{"formula": "tetragonal barium platinum germanide (BaPtGe3)", "sg": "#107", "xc": "r²SCAN", "vibrational free energy (50 K) [meV/atom]": 23, "vibrational free energy (100 K) [meV/atom]": 18, "vibrational free energy (200 K) [meV/atom]": -6, "vibrational free energy (298 K) [meV/atom]": -42, "vibrational free energy (600 K) [meV/atom]": -194, "vibrational free energy (1000 K) [meV/atom]": -456}
{"formula": "tetragonal sodium calcium vanadium oxide (Na2CaV4O12)", "sg": "#125", "case": "300 K", "xc": "r²SCAN", "lattice thermal conductivity [W/(m K)]": 2.1, "isotopically pure lattice thermal conductivity [W/(m K)]": 2.1, "lattice thermal conductivity in 100 nm grains [W/(m K)]": 1.9, "lattice thermal diffusivity [mm²/s]": 0.96, "isochoric heat capacity [MJ/(m³ K)]": 2.21, "heat capacity weighted anharmonic linewidth percent of frequency": 3.8}
{"formula": "NaCl-type SnTe", "xc": "rVV10", "isotropic shear modulus [GPa]": 26.7, "isotropic Young's modulus [GPa]": 65.7, "isotropic Poisson's ratio": 0.231, "elastic constant C11 [GPa]": 113, "elastic constant C12 [GPa]": 4.6, "elastic constant C13 [GPa]": 4.6, "experimental value": "shear modulus = 20.8 GPa (isotropic average of measured elastic constants), Young's modulus = 51.2 GPa (ultrasonic pulse echo), Poisson's ratio = 0.267 (isotropic average of measured elastic constants), C11 = 109.3 GPa (298 K), C12 = 2.1 GPa (cubic, 293 K)"}
{"formula": "chalcopyrite LiInTe2", "sg": "I-42d", "case": "gap: G0W0, wavelength: 589, thickness: 500", "xc": "r2SCAN+rVV10 with independent particles and G0W0's gap, at 589 nm", "refractive index at 589 nm, if that lies below the direct gap": 2.69, "birefringence at 589 nm, if that lies below the direct gap": 0.013}